antifluorite K2Te
functional: revTPSS
unit-cell edge length a: 8.234 angstrom
expt.: a = 8.15 Å (fluorite, X-ray diffraction)

MoBr4 (space group #12)
functional: r2SCAN+rVV10
unit-cell edge length a: 12.19 angstrom
b: 6.929 angstrom
unit-cell parameter c: 8.613 angstrom
volumetric mass density: 5.080 g cm⁻³
mean nearest-neighbor separation: 2.506 angstrom
angle between the a and c axes of the conventional cell: 131.7 deg

CaMgY2Au4 (space group #166)
functional: r2SCAN
unit-cell edge length a: 4.974 angstrom
unit-cell parameter c: 24.34 angstrom

Hf2ZrTaSi2 (space group #42), W_Hf defect, 1-in-12 replacement
functional: r2SCAN
unit-cell edge length a: 5.178 angstrom
b: 9.033 angstrom
unit-cell parameter c: 9.130 angstrom
average bond length at the dopant site (15 nearest neighbors): 3.096 angstrom
per-atom volume change ΔV/V0: -1.069 %

SbN9 (space group R-3), at 2 GPa
functional: HSE06+D3
unit-cell edge length a: 7.044 angstrom
unit-cell parameter c: 18.87 angstrom
volumetric mass density: 3.045 g cm⁻³
mean nearest-neighbor separation: 1.259 angstrom
minimum distance from Sb to its nearest neighbors: 2.150 angstrom
longest Sb–neighbour distance in the first coordination sphere: 2.150 angstrom

NaLiTe (space group #131)
functional: HSE06
unit-cell edge length a: 4.916 angstrom
unit-cell parameter c: 6.960 angstrom
volumetric mass density: 3.111 g cm⁻³
mean nearest-neighbor separation: 3.011 angstrom

ordered Ba0.5Ca0.5As (space group #187)
functional: r2SCAN
unit-cell edge length a: 4.776 angstrom
unit-cell parameter c: 6.398 angstrom
volumetric mass density: 4.299 g cm⁻³
mean nearest-neighbor separation: 2.866 angstrom

rock salt BaO, H_O defect, 1-in-16 replacement
functional: r2SCAN
unit-cell edge length a: 5.546 angstrom
average bond length at the dopant site (6 nearest neighbors): 2.877 angstrom
per-atom volume change ΔV/V0: 0.111 %

sudovikovite (PtSe2), +0.75% isotropic strain within the (0001) plane
functional: r2SCAN+D3(BJ)
unit-cell edge length a: 3.761 angstrom
unit-cell parameter c: 5.106 angstrom
volumetric mass density: 9.373 g cm⁻³
mean nearest-neighbor separation: 2.520 angstrom
minimum distance from Se to its nearest neighbors: 2.520 angstrom
longest Se–neighbour distance in the first coordination sphere: 2.520 angstrom
expt.: unstrained PtSe2 (CdI2 type, P-3m1): a = 3.732, c = 5.072 Å; unstrained PtSe2 (P-3m1): density 9.53 g/cm³

Ta3W2Mo (space group #65), +0.5% isotropic strain within the (100) plane
functional: r2SCAN
unit-cell edge length a: 4.544 angstrom
b: 13.74 angstrom
unit-cell parameter c: 6.477 angstrom
volumetric mass density: 16.54 g cm⁻³
mean nearest-neighbor separation: 2.788 angstrom
minimum distance from W to its nearest neighbors: 2.788 angstrom

Co4Pd (space group R-3m), spins ferromagnetic
functional: PBEsol
unit-cell edge length a: 2.536 angstrom
unit-cell parameter c: 30.64 angstrom
volumetric mass density: 9.986 g cm⁻³
mean nearest-neighbor separation: 2.436 angstrom

LaGa2Si2 (space group #164)
functional: r2SCAN
unit-cell edge length a: 4.298 angstrom
unit-cell parameter c: 6.817 angstrom
volumetric mass density: 5.094 g cm⁻³
mean nearest-neighbor separation: 2.634 angstrom

TaPd (space group #129), Al_Ta defect, 1-in-16 replacement
functional: r2SCAN
unit-cell edge length a: 3.269 angstrom
unit-cell parameter c: 6.092 angstrom
average bond length at the dopant site (14 nearest neighbors): 2.951 angstrom
per-atom volume change ΔV/V0: -0.698 %

La2Pd4P3 (space group #5)
functional: r2SCAN
unit-cell edge length a: 5.928 angstrom
b: 5.928 angstrom
unit-cell parameter c: 10.13 angstrom

PdSe (space group #135)
functional: r2SCANh
unit-cell edge length a: 11.648 angstrom
unit-cell parameter c: 7.047 angstrom
expt.: a = 11.565, c = 6.998 Å (153 K, diffraction)

LiCa2AgCl6 (space group #146)
functional: PBEsol
unit-cell edge length a: 6.697 angstrom
unit-cell parameter c: 18.30 angstrom

GdOH (space group #166), -1.5% isotropic strain within the (0001) plane
functional: PBEsol
unit-cell edge length a: 3.739 angstrom
unit-cell parameter c: 18.89 angstrom
volumetric mass density: 7.592 g cm⁻³
mean nearest-neighbor separation: 2.267 angstrom
minimum distance from O to its nearest neighbors: 2.236 angstrom
longest O–neighbour distance in the first coordination sphere: 2.359 angstrom

Cs2Hg3S4 (space group #72)
functional: PBE0
unit-cell edge length a: 6.385 angstrom
b: 11.765 angstrom
unit-cell parameter c: 14.616 angstrom
expt.: a = 6.278, b = 11.601, c = 14.431 Å (293 K, diffraction, on the paper's own axes)

LaGe (space group #62)
functional: r2SCAN
unit-cell edge length a: 8.533 angstrom
b: 4.136 angstrom
unit-cell parameter c: 6.124 angstrom
expt.: a = 8.467, b = 4.13, c = 6.11 Å (polycrystal, powder X-ray diffraction, on the paper's own axes)

Ti2As (space group #157), Ta_Ti defect (11-fold site), 1-in-18 replacement
functional: r2SCAN
unit-cell edge length a: 6.833 angstrom
unit-cell parameter c: 3.562 angstrom
average bond length at the dopant site (11 nearest neighbors): 2.878 angstrom
per-atom volume change ΔV/V0: 0.122 %